r2SCAN gives BiGaO$_3$ (No. 8) a r2SCAN gap without the coupling of 2.67 eV.
r2SCAN predicts that Ba$_4$Te$_2$SeS (No. 10) has a r2SCAN gap without the coupling of 1.96 eV.
r2SCAN predicts that CsTlTiSe3 (C2/m) has a r2SCAN gap without the coupling of 1.56 eV.
r2SCAN predicts that GaAlSb$_2$ (No. 122) has a r2SCAN gap without the coupling of 1.12 eV.
r2SCAN predicts that Tl$_4$TeBr$_2$ (No. 122) has a r2SCAN gap without the coupling of 1.35 eV.
r2SCAN gives inverse perovskite Ba$_3$GeO (No. 62) a r2SCAN gap without the coupling of 0.45 eV. In the lab, it shows a band gap of 0.58 eV (orthorhombic inverse perovskite, ceramic, 300 K, diffuse reflectance).